Simulation summary

Task: estimate the DFT (PBEsol) result for CaZn₂As₂ (P3̄m1).
Answer: softest optical mode frequency at q = 0 (negative if unstable) 60.96 cm^-1, coefficient of linear expansion at 300 K averaged over the three principal axes 14.11 ×10⁻⁶ K⁻¹, in-plane (⊥ c) coefficient of linear thermal expansion at 300 K 11.82 ×10⁻⁶ K⁻¹, linear expansion coefficient α_∥c at 300 K 18.68 ×10⁻⁶ K⁻¹, Grüneisen parameter at 300 K 1.402 and constant-pressure heat capacity (Cp) at 300 K 121.00 J/(mol K)

Q: What does DFT (PBEsol) give for SrI2 (Fm-3m)?
A: The softest optical mode frequency at q = 0 (negative if unstable) is 83.20 cm^-1, the coefficient of linear expansion at 300 K averaged over the three principal axes is 27.22 ×10⁻⁶ K⁻¹, the Grüneisen parameter at 300 K is 2.045, the constant-pressure heat capacity (Cp) at 300 K is 77.73 J/(mol K) and the 298.15 K entropy is 160.62 J/(mol K).
Experiment gives SrI2 (Pbca) a heat capacity of 81.6 J/(mol K) (298 K) and a standard entropy of 164 J/(mol K) (298.15 K).

Task: estimate the DFT (PBEsol) result for hcp Sc.
Answer: softest optical mode frequency at q = 0 (negative if unstable) 135.7 cm^-1, coefficient of linear expansion at 300 K averaged over the three principal axes 8.911 ×10⁻⁶ K⁻¹, Grüneisen parameter at 300 K 0.877, constant-pressure heat capacity (Cp) at 300 K 25.10 J/(mol K) and 298.15 K entropy 34.01 J/(mol K)
Measurements on it find a linear thermal expansion coefficient of 10 10⁻⁶/K, a Grüneisen parameter of 1.16 (hcp (α), 298 K), a heat capacity of 25.5 J/(mol K) (298.15 K, evaluated compilation) and a standard entropy of 34.6 J/(mol K) (298.15 K, evaluated compilation).

Q: What does DFT (PBEsol) give for wurtzite AlN (P63mc)?
A: The softest optical mode frequency at q = 0 (negative if unstable) is 235.5 cm^-1, the coefficient of linear expansion at 300 K averaged over the three principal axes is 2.965 ×10⁻⁶ K⁻¹, the in-plane (⊥ c) coefficient of linear thermal expansion at 300 K is 3.173 ×10⁻⁶ K⁻¹, the linear expansion coefficient α_∥c at 300 K is 2.547 ×10⁻⁶ K⁻¹, the Grüneisen parameter at 300 K is 0.740 and the constant-pressure heat capacity (Cp) at 300 K is 30.60 J/(mol K).
Experiment gives AlN (P63mc) a linear thermal expansion coefficient of 2.56 10⁻⁶/K (295 K, compiled room-temperature measurements), a linear thermal expansion coefficient of 5.27 10⁻⁶/K (hexagonal, in the basal plane, 293 to 1073 K), a linear thermal expansion coefficient of 4.2 10⁻⁶/K (hexagonal, along c) and a heat capacity of 29.2 J/(mol K).

Task: estimate the PET-OMAD-S (machine-learned potential) result for MoPt (Pmma).
Answer: softest optical mode frequency at q = 0 (negative if unstable) 95.46 cm^-1, coefficient of linear expansion at 300 K averaged over the three principal axes 6.621 ×10⁻⁶ K⁻¹, Grüneisen parameter at 300 K 2.163, constant-pressure heat capacity (Cp) at 300 K 47.86 J/(mol K) and 298.15 K entropy 65.52 J/(mol K)

Task: estimate the DFT (PBEsol) result for CuAu-ordered InGaSb₂.
Answer: softest optical mode frequency at q = 0 (negative if unstable) 42.38 cm^-1, coefficient of linear expansion at 300 K averaged over the three principal axes 5.758 ×10⁻⁶ K⁻¹, Grüneisen parameter at 300 K 0.636, constant-pressure heat capacity (Cp) at 300 K 96.40 J/(mol K) and 298.15 K entropy 167.64 J/(mol K)

Task: estimate the DFT (PBEsol) result for LaI3 (P63/m).
Answer: softest optical mode frequency at q = 0 (negative if unstable) 53.70 cm^-1, coefficient of linear expansion at 300 K averaged over the three principal axes 21.78 ×10⁻⁶ K⁻¹, Grüneisen parameter at 300 K 1.458, constant-pressure heat capacity (Cp) at 300 K 101.08 J/(mol K) and 298.15 K entropy 197.08 J/(mol K)
Experiment gives LaI3 (Cmcm) a heat capacity of 23.899 cal/(mol K) (298 K). Experiment gives LaI3 (orthorhombic, Cmcm) a standard entropy of 213 J/(mol K).

Task: estimate the DFT (PBEsol) result for wurtzite CdTe.
Answer: softest optical mode frequency at q = 0 (negative if unstable) 26.94 cm^-1, coefficient of linear expansion at 300 K averaged over the three principal axes 4.676 ×10⁻⁶ K⁻¹, in-plane (⊥ c) coefficient of linear thermal expansion at 300 K 4.608 ×10⁻⁶ K⁻¹, Grüneisen parameter at 300 K 0.491, constant-pressure heat capacity (Cp) at 300 K 48.80 J/(mol K) and 298.15 K entropy 95.50 J/(mol K)
In the lab, CdTe (F-43m) shows a heat capacity of 11.924 cal/(mol K) (298 K) and a standard entropy of 100 J/(mol K) (single crystal, 298 K). In the lab, CdTe (zincblende, F-43m) shows a linear thermal expansion coefficient of 4.67 10⁻⁶/K, a linear thermal expansion coefficient of 4.9 10⁻⁶/K (average) and a Grüneisen parameter of -0.85 (low-temperature limit, from thermal expansion).

Task: estimate the DFT (PBEsol) result for Ge₃Si₅ (P4̄m2).
Answer: softest optical mode frequency at q = 0 (negative if unstable) 91.20 cm^-1, coefficient of linear expansion at 300 K averaged over the three principal axes 3.819 ×10⁻⁶ K⁻¹, Grüneisen parameter at 300 K 0.574, constant-pressure heat capacity (Cp) at 300 K 169.68 J/(mol K) and 298.15 K entropy 192.56 J/(mol K)

Q: What does PET-OMAD-S (machine-learned potential) give for Heusler ScPd₂Ga?
A: The softest optical mode frequency at q = 0 (negative if unstable) is 94.55 cm^-1, the coefficient of linear expansion at 300 K averaged over the three principal axes is 16.30 ×10⁻⁶ K⁻¹, the Grüneisen parameter at 300 K is 2.576, the constant-pressure heat capacity (Cp) at 300 K is 99.20 J/(mol K) and the 298.15 K entropy is 156.40 J/(mol K).

Q: What does PET-OMAD-S (machine-learned potential) give for niccolite (NiAs)?
A: The softest optical mode frequency at q = 0 (negative if unstable) is 130.8 cm^-1, the coefficient of linear expansion at 300 K averaged over the three principal axes is 13.02 ×10⁻⁶ K⁻¹, the in-plane (⊥ c) coefficient of linear thermal expansion at 300 K is 10.13 ×10⁻⁶ K⁻¹, the linear expansion coefficient α_∥c at 300 K is 18.82 ×10⁻⁶ K⁻¹, the Grüneisen parameter at 300 K is 1.996 and the constant-pressure heat capacity (Cp) at 300 K is 48.20 J/(mol K).

Task: estimate the PET-OMAD-S (machine-learned potential) result for Heusler YCu2In (Fm-3m).
Answer: softest optical mode frequency at q = 0 (negative if unstable) 107.8 cm^-1, coefficient of linear expansion at 300 K averaged over the three principal axes 17.38 ×10⁻⁶ K⁻¹, Grüneisen parameter at 300 K 2.054, constant-pressure heat capacity (Cp) at 300 K 99.68 J/(mol K) and 298.15 K entropy 161.00 J/(mol K)

Task: estimate the PET-OMAD-S (machine-learned potential) result for fluorite CdF₂ (Fm3̄m).
Answer: softest optical mode frequency at q = 0 (negative if unstable) 217.8 cm^-1, coefficient of linear expansion at 300 K averaged over the three principal axes 18.88 ×10⁻⁶ K⁻¹, Grüneisen parameter at 300 K 2.104, constant-pressure heat capacity (Cp) at 300 K 69.96 J/(mol K) and 298.15 K entropy 85.59 J/(mol K)
Experimentally, it has a linear thermal expansion coefficient of 19 10⁻⁶/K (fluorite), a Grüneisen parameter of 2.446 (fluorite, 295 K), a heat capacity of 66.9 J/(mol K) (298.15 K) and a standard entropy of 77.4 J/(mol K) (single crystal, 298 K).

Task: estimate the DFT (PBEsol) result for Co₄GeSi₃ (R3).
Answer: softest optical mode frequency at q = 0 (negative if unstable) 185.7 cm^-1, coefficient of linear expansion at 300 K averaged over the three principal axes 9.006 ×10⁻⁶ K⁻¹, Grüneisen parameter at 300 K 1.859, constant-pressure heat capacity (Cp) at 300 K 175.52 J/(mol K) and 298.15 K entropy 175.68 J/(mol K)

Q: What does DFT (PBEsol) give for Ga₂PN (P3m1)?
A: The softest optical mode frequency at q = 0 (negative if unstable) is 89.99 cm^-1, the coefficient of linear expansion at 300 K averaged over the three principal axes is 6.253 ×10⁻⁶ K⁻¹, the in-plane (⊥ c) coefficient of linear thermal expansion at 300 K is 7.642 ×10⁻⁶ K⁻¹, the linear expansion coefficient α_∥c at 300 K is 3.474 ×10⁻⁶ K⁻¹, the Grüneisen parameter at 300 K is 0.939 and the constant-pressure heat capacity (Cp) at 300 K is 83.16 J/(mol K).

Q: What does PET-OMAD-S (machine-learned potential) give for zircon-type ZrSiO₄?
A: The softest optical mode frequency at q = 0 (negative if unstable) is 137.0 cm^-1, the coefficient of linear expansion at 300 K averaged over the three principal axes is 2.798 ×10⁻⁶ K⁻¹, the Grüneisen parameter at 300 K is 0.681, the constant-pressure heat capacity (Cp) at 300 K is 101.46 J/(mol K) and the 298.15 K entropy is 87.00 J/(mol K).
Experimentally, ZrSiO4 (I41/amd) has a linear thermal expansion coefficient of 4 10⁻⁶/K (zircon, 293 to 1273 K), a Grüneisen parameter of 0.99 (zircon, from thermal expansion, bulk modulus and specific heat, from elastic constants), a heat capacity of 98.4 J/(mol K) (zircon, 298 K) and a standard entropy of 84.03 J/(mol K) (zircon, 298 K).